DFT results

Compound & Symmetry & Theory & Result & expt. \\
\hline
digallium triselenide & P6$_1$22, No. 178 & r²SCAN+rVV10 shifted to the HSE06 gap & refractive index perpendicular to the c axis at 589 nm 2.91; refractive index at 589 nm for light polarized along c 2.72 & Ga2Se3 (F-43m): refractive index = 2.7 (Wemple-DiDomenico fit to the index from reflectance below the gap) \\
KTlPb$_2$Cl$_6$ & R3, No. 146 & r²SCAN+rVV10 shifted to the HSE06 gap & refractive index perpendicular to the c axis at 589 nm 2.03; refractive index at 589 nm for light polarized along c 1.98 & - \\
C$_{11}$H$_{17}$NO$_6$ & P2$_1$, No. 4 & r²SCAN+rVV10 shifted to the HSE06 gap & real part of the refractive index at 589 nm with the electric field 36° off the a axis 1.57; refractive index at 589 nm at 28° to the c axis 1.58; n$_b$(589 nm) 1.61 & - \\
NiCo$_5$O$_{12}$ & P-1, No. 2 & r²SCAN+U+rVV10 shifted to the HSE06 gap & RI (λ = 589 nm, ⊥ ab plane) 2.72; real part of the refractive index at 589 nm with the electric field 60° off the a axis 3.61; index of refraction at 589 nm along a principal axis tilted 30° from b 3.63 & - \\
La3AsO7 & Cmcm & r²SCAN shifted to the HSE06 gap & index of refraction for a-polarized light (589 nm) 2.02; n$_b$(589 nm) 2.05; refractive index at 589 nm for light polarized along c 2.07 & - \\
K$_2$Ce$_2$CoO$_6$ & C2/m, No. 12 & r²SCAN+U shifted to the HSE06 gap & RI (λ = 589 nm, ⊥ ab plane) 1.80; n$_b$(589 nm) 2.00; index of refraction for a-polarized light (589 nm) 2.04 & - \\
NaAgZrCl$_6$ & P-31c, No. 163 & r²SCAN+rVV10 shifted to the HSE06 gap & refractive index perpendicular to the c axis at 589 nm 1.91; refractive index at 589 nm for light polarized along c 1.87 & - \\
La$_2$MoO$_6$ & C2/c, No. 15 & r²SCAN shifted to the HSE06 gap & n$_b$(589 nm) 2.13; refractive index at 589 nm at 9° to the c axis 2.17; refractive index (589 nm, nearly ⊥ bc plane) 2.22 & - \\